{"formula": "Cu₃Ir₄Sn₂", "sg": "No. 164", "xc": "HSE06", "atomic volume [Å^3/atom]": 15}
{"formula": "Cs2MoBr5Cl", "sg": "Fmm2", "xc": "r2SCAN+U+rVV10", "atomic volume [Å^3/atom]": 33}
{"formula": "Ca8AgSn2", "sg": "C2/m", "xc": "r2SCAN", "atomic volume [Å^3/atom]": 33}
{"formula": "MnIr₂Al₃", "sg": "No. 164", "xc": "r2SCAN", "atomic volume [Å^3/atom]": 14}
{"formula": "YV₂Ga₂", "sg": "No. 139", "xc": "HSE06", "atomic volume [Å^3/atom]": 17}
{"formula": "CuAuAgIn", "sg": "F-43m", "xc": "MACE-MPA-0 (machine-learned potential)", "atomic volume [Å^3/atom]": 17}
{"formula": "HfRh₃B", "sg": "No. 221", "xc": "PBEsol", "atomic volume [Å^3/atom]": 14}
{"formula": "Mg₄Rh₅Zn", "sg": "No. 123", "xc": "PBEsol", "atomic volume [Å^3/atom]": 14}
{"formula": "Au4In2Si", "sg": "P21/m", "xc": "r2SCAN", "atomic volume [Å^3/atom]": 21}
{"formula": "Y₂AuGa₇", "sg": "No. 99", "xc": "r2SCAN", "atomic volume [Å^3/atom]": 19}
{"formula": "AgCuNiF₆", "sg": "No. 163", "xc": "r2SCAN+U", "atomic volume [Å^3/atom]": 13}
{"formula": "Ni", "sg": "No. 225", "case": "(110) plane strained biaxially by +1.5%", "xc": "PBEsol", "atomic volume [Å^3/atom]": 11, "observed": "unstrained Ni (Fm-3m): volume 10.94 Å³/atom (293 K, diffraction)"}
{"formula": "Mn₄FeGe₃", "sg": "No. 162", "xc": "r2SCAN", "atomic volume [Å^3/atom]": 14}
{"formula": "Zn2In2O5", "sg": "P63/mmc", "xc": "r2SCAN", "atomic volume [Å^3/atom]": 13}
{"formula": "Ni₃PtSi₈", "sg": "No. 221", "xc": "PBEsol", "atomic volume [Å^3/atom]": 14}
{"formula": "PuBr₂Cl₃", "sg": "No. 8", "xc": "r2SCAN+rVV10", "atomic volume [Å^3/atom]": 31}
{"formula": "Rb4AuI2Cl", "sg": "P-1", "xc": "r2SCAN", "atomic volume [Å^3/atom]": 45}
{"formula": "SnMo(PO₄)₂", "sg": "No. 12", "xc": "r2SCAN+U", "atomic volume [Å^3/atom]": 13}
{"formula": "PdAu₅", "sg": "No. 12", "xc": "PET-OMat-S (machine-learned potential)", "atomic volume [Å^3/atom]": 17}
{"formula": "Ni7Si", "sg": "P-6m2", "xc": "PBEsol", "atomic volume [Å^3/atom]": 10}
{"formula": "InLuGe₂O₇", "sg": "No. 12", "xc": "BEEF-vdW", "atomic volume [Å^3/atom]": 14}
{"formula": "1T-TiTe2", "sg": "P-3m1", "xc": "LDA", "atomic volume [Å^3/atom]": 24, "observed": "volume 26.76 Å³/atom (diffraction)"}
{"formula": "InAlGa₂O₆", "sg": "No. 8", "xc": "r2SCAN+rVV10", "atomic volume [Å^3/atom]": 11}
{"formula": "Ag₃B₅O₉", "sg": "No. 19", "xc": "r2SCAN", "atomic volume [Å^3/atom]": 10, "observed": "volume 10.33 Å³/atom (293 K, diffraction)"}